{"compound": "rock-salt KBr", "space_group": "Fm-3m", "measured": "volume 35.69 Å³/atom (diffraction)", "method": "AM05", "average volume per atom [Å3/atom]": 37.0}
{"compound": "Ba2HfO4", "space_group": "I4/mmm", "method": "DFT (PBEsol)", "average volume per atom [Å3/atom]": 16.5}